First-principles data

o-Zr<sub>3</sub>N<sub>4</sub> by GW (G0W0 from r2SCAN) → calculated lowest direct bandgap 1.96 eV, QP renormalization factor Z<sub>VBM</sub> 0.76, quasi-particle pole strength at the conduction band bottom 0.79, calculated SOC-corrected band gap 1.94 eV, calculated lowest direct bandgap including spin-orbit interaction 1.96 eV [expt.: band gap 1.8 eV (optical absorption); Zr3N4 (cubic (c-Zr3N4), I-43d): band gap 1.6 eV]
Sc2TeO6 [P321] by HSE06 → calculated lowest direct bandgap 5.07 eV, calculated SOC-corrected band gap 4.97 eV, calculated lowest direct bandgap including spin-orbit interaction 5.07 eV
monoclinic Zn<sub>4</sub>Ti<sub>5</sub>SnO<sub>16</sub> [Cm] by r2SCANh → calculated lowest direct bandgap 3.77 eV, calculated SOC-corrected band gap 3.72 eV, mass density 5.07 g/cm³, decomposition energy (negative if stable) 69 meV atom⁻¹
SmB3O6 [Pca21] by HSE06 (remark: 4f levels left out) → calculated lowest direct bandgap 7.25 eV
monoclinic VMoO<sub>5</sub> [Cm] by HSE06 → calculated lowest direct bandgap 1.67 eV [expt.: VMoO5 (P4/n): band gap 1.6 eV (photoacoustic spectroscopy)]
monoclinic CsUNbO<sub>6</sub> [P2<sub>1</sub>/c] by HSE06 → calculated lowest direct bandgap 4.27 eV, calculated SOC-corrected band gap 3.91 eV, calculated lowest direct bandgap including spin-orbit interaction 3.91 eV
orthorhombic Sr<sub>5</sub>Ge<sub>2</sub>Te<sub>2</sub> [Cmce] by HSE06 → calculated lowest direct bandgap 1.37 eV, calculated SOC-corrected band gap 1.34 eV, calculated lowest direct bandgap including spin-orbit interaction 1.37 eV
rhombohedral CdAl<sub>4</sub>As<sub>4</sub>Se [R3m] by r²SCAN → calculated lowest direct bandgap 2.06 eV
monoclinic Rb<sub>2</sub>PbIn<sub>2</sub>O<sub>6</sub> [C2/m] by r²SCAN → calculated lowest direct bandgap 2.26 eV, calculated SOC-corrected band gap 2.20 eV
rhombohedral CsYTe<sub>3</sub>O<sub>8</sub> [R-3], geometry: r2SCAN by QSGW → calculated lowest direct bandgap 6.44 eV
monoclinic TlAgHgS<sub>2</sub> [C2/m] by HSE06 → calculated lowest direct bandgap 1.32 eV, calculated SOC-corrected band gap 1.00 eV, calculated lowest direct bandgap including spin-orbit interaction 1.28 eV
orthorhombic Li<sub>2</sub>CeSbS<sub>4</sub> [Imma] by HSE06 → calculated lowest direct bandgap 2.54 eV